Simulation summary

| Formula | Space group | Case | Functional | Result | expt. |
|---|---|---|---|---|---|
| Rb2H(OH) | Cm | gap: HSE06, wavelength: 589, thickness: 500 | r²SCAN+rVV10 with independent particles and HSE06's gap | spread of the onset of absorption between polarisations 0.22 eV; absorption coefficient at 589 nm 0.00 per μm; electronic permittivity by independent particles 2.63; Abbe number 28.5 | - |
| hexagonal lanthanum oxysulfide | - | - | an independent-particle absorption spectrum (r²SCAN, shifted to G0W0's gap) | spread of the onset of absorption between polarisations 0.07 eV; computed height of the onset of absorption above the band gap 0.89 eV | - |
| boron phosphate (BPO4) | No. 218 | gap: G0W0, wavelength: 157, thickness: 500 | r²SCAN with independent particles and G0W0's gap | spread of the onset of absorption between polarisations 0.00 eV; absorption coefficient at 157 nm 0.00 per μm; electronic permittivity by independent particles 2.08; Abbe number 128.3 | BPO4 (tetragonal I-4): electronic permittivity 2.7 (single crystal, in the basal plane, 300 K, FTIR reflectivity) |
| TiAlKO4 | No. 147 | gap: HSE06, wavelength: 589, thickness: 500 | r²SCAN with independent particles and HSE06's gap | spread of the onset of absorption between polarisations 0.04 eV; absorption coefficient at 589 nm 0.00 per μm; electronic permittivity by independent particles 2.86; Abbe number 42.5 | - |
| infinite-layer SrFeO2 | P4/mmm | gap: own, wavelength: 589, thickness: 500 | r²SCAN+U with independent particles and r²SCAN+U's gap | spread of the onset of absorption between polarisations 1.26 eV; absorption coefficient at 589 nm 4.54 per μm; limiting solar efficiency of a film 500 nm thick 13.7 %; electronic permittivity by independent particles 4.93 | - |
| Hg3GeF6 | No. 148 | - | r²SCAN with independent particles and HSE06's gap | spread of the onset of absorption between polarisations 0.00 eV | - |
| columbite magnesium niobate | - | gap: HSE06, wavelength: 589, thickness: 500 | r²SCAN+rVV10 with independent particles and HSE06's gap | spread of the onset of absorption between polarisations 0.03 eV; absorption coefficient at 589 nm 0.00 per μm; electronic permittivity by independent particles 4.62; Abbe number 29.6 | - |